Calculated properties

Crystal & Space group & Case & Functional & Remark & Result & expt. \\
\hline
V2Cu2O7 & C2/c, no. 15 & - & r²SCAN & - & Neel temperature 69 K; mean field temperature 234 K; Curie Weiss temperature -239 K; magnon bandwidth 165 meV; fastest magnon speed 80 km/s & V2Cu2O7 (Fdd2): Néel temperature = 35 K (from the magnetisation, on a polycrystal) \\
AlPdKF6 & P312, no. 149 & - & HSE & - & calculated least direct gap 4.27 eV & - \\
Au2Mn & I4/mmm, no. 139 & - & TM & - & density of states within about 0.2 eV of the Fermi level 0.293 states/eV per atom; mean Fermi velocity 8.616 10⁵ m/s; spin polarisation near the Fermi level 2.58 %; largest spin moment on one atom 3.875 μB & ordered moment = 3 μB (CaC2 type, for Mn) \\
InRhRuSc & Pmmm, no. 47 & - & r²SCAN & - & permittivity at 633 nm (ε1) 3.8; permittivity at 633 nm (ε2) 20 & - \\
Co7Nb2(001) surface & C2/m, no. 12 & film thickness 17.5 Å & BEEF-vdW & - & density of states within about 0.2 eV of the Fermi level 1.365 states/eV per atom; spin polarisation near the Fermi level -48.58 %; largest spin moment on one atom 1.469 μB & - \\
ZrSi2(010) [Cmcm] on an IrAs3(100) [Im-3] substrate & - & - & r2SCAN+rVV10 & this method failed a lab check: work of separation & work of separation 2.41 J/m² & - \\
AlSrF6 & R-3m, no. 166 & - & r²SCAN & - & magnetic moment 0.12 μB per atom & - \\
NiFe3 & P2/m, no. 10 & - & rev-vdW-DF2 & - & formation energy 0.03 eV per atom & - \\
Te2Se & - & sheet & HSE & doubtful & ionization energy 6.02 eV & - \\
Ni3GeAs & Pmmn & - & r²SCAN & - & formation energy -0.23 eV per atom & - \\
Ag2SrP4O12 & P4/nbm, no. 125 & - & r²SCAN & - & shear modulus 30.1 GPa; Young's modulus 79.7 GPa; Poisson ratio 0.33; density 4.08 g/cm³; hydrostatic bulk modulus 76.7 GPa; universal anisotropy index 0.19 & - \\
VMn5O8 & C2/m, no. 12 & - & r2SCAN+U & - & magnetic moment 0.29 μB per atom & - \\
CdZn5SSe5 & P3m1 & -2.4% uniaxial strain along [11-20], other dimensions held & r²SCAN & - & calculated smallest direct gap 1.768 eV & - \\
AlSiO3(OH) & P21/c & (10-2) surface, ending in O over O and SiH & r²SCAN & - & filled surface states above valence top 0.25 eV; empty surface states below conduction bottom 0.71 eV; tensile surface stress averaged over directions -1.4 N/m & - \\
La3TaO7(001) [Cmcm] on a La2Hf2O7(110) [Fd-3m] substrate & - & - & r2SCAN+rVV10 & - & work of separation 1.71 J/m²; shortest distance across 1.93 Å & - \\
film of Ti0.8Nd0.2O1.9 on GaP & - & - & r2SCAN with hybrid band edges & a learned potential made the glass; this method failed its lab check; 4f levels left out & electron barrier 0.307 eV; hole barrier 2.226 eV & - \\